First-principles data

YTiN2 (C2/m) | DFT-r2SCAN | V/N 11.7 Å³/atom
C16H14N6O (P-1) | r2SCAN+rVV10 | V/N 9.6 Å³/atom
Ra2LaHg2Zn (P4/mmm) | DFT-r2SCAN | V/N 34.8 Å³/atom
SrZnGa2S5 (P212121) | DFT-r2SCAN | V/N 22.5 Å³/atom
Ce2MnRuSi2 (P-4m2) | DFT-PBEsol | V/N 18.7 Å³/atom
RbIn2TlSe4 (P-6m2) | SCAN+rVV10 | V/N 27.5 Å³/atom
thortveitite-type scandium disilicate, (100)-plane biaxial strain: +1.5% | DFT-PBEsol | V/N 11.6 Å³/atom [experiment: unstrained Sc2Si2O7 (C2/m): volume 11.47 Å³/atom (diffraction)]
ordered InAs0.5P0.5 (I-42d) | r2SCAN+rVV10 | V/N 26.8 Å³/atom
La2Fe3Ga9 (Cmcm) | DFT-r2SCAN | V/N 17.5 Å³/atom
ZrTaN (P4/nmm) | DFT-r2SCAN | V/N 14.5 Å³/atom
TiNbAl6 (P4/mmm) | DFT-r2SCAN | V/N 15.7 Å³/atom
Sr2Zn2Al (Immm) | DFT-HSE06 | V/N 27.2 Å³/atom
zincblende zinc telluride | HSE06+D3 | V/N 27.6 Å³/atom [experiment: volume 28.22 Å³/atom (diffraction)]
CsKZnO2 (I4mm) | DFT-r2SCAN | V/N 23.9 Å³/atom
WZ indium arsenide | GFN1-xTB (tight binding) | V/N 28.1 Å³/atom [experiment: InAs (F-43m): volume 27.79 Å³/atom (diffraction)]
Zr3AgZn2 (P4/mmm) | DFT-r2SCAN | V/N 18.9 Å³/atom
Bi2S3 (R-3m), at 2 GPa | DFT-r2SCAN | V/N 23.6 Å³/atom [experiment: Bi2S3 (Pnma) at ambient pressure: volume 25.35 Å³/atom (diffraction)]
CaBiAlO4 (Cmcm) | DFT-r2SCAN | V/N 14.2 Å³/atom
MoPd6Cu (P4/mmm) | DFT-r2SCAN | V/N 14.5 Å³/atom
PtCu2Al (P4/mmm) | DFT-PBEsol | V/N 12.9 Å³/atom
Pb2SnGeS4 (R3m) | DFT-r2SCAN | V/N 24.8 Å³/atom
Ni3PdZn4As4 (P-43m) | HSEsol | V/N 15.0 Å³/atom
C3H6N8 (P-1), (001)-plane biaxial strain: +2% | r2SCAN+D4 | V/N 8.6 Å³/atom [experiment: unstrained C3H6N8 (P-1): volume 8.57 Å³/atom (150 K, diffraction)]
ZnCd2HgS3Se (Pm) | MS0 | V/N 25.0 Å³/atom
Cs2SrV3F12 (C2/m) | r2SCAN+U | V/N 16.7 Å³/atom
MgLaZn2In (F222) | DFT-r2SCAN | V/N 22.5 Å³/atom
KHg2Np3Cl12 (C2/m) | r2SCAN+U | V/N 46.4 Å³/atom
PtS (P42/mmc) | SG4 | V/N 18.2 Å³/atom [experiment: volume 18.36 Å³/atom (diffraction)]
RuPtGaAl (F-43m) | MACE-MPA-0 (machine-learned potential) | V/N 14.0 Å³/atom
MgPbSSe (R3m) | DFT-PBEsol | V/N 22.9 Å³/atom
Ra2La4CuPtO10 (Cmmm) | DFT-r2SCAN | V/N 15.8 Å³/atom
Ra2HoCu2CoO7 (Pmmm) | r2SCAN+U | V/N 13.9 Å³/atom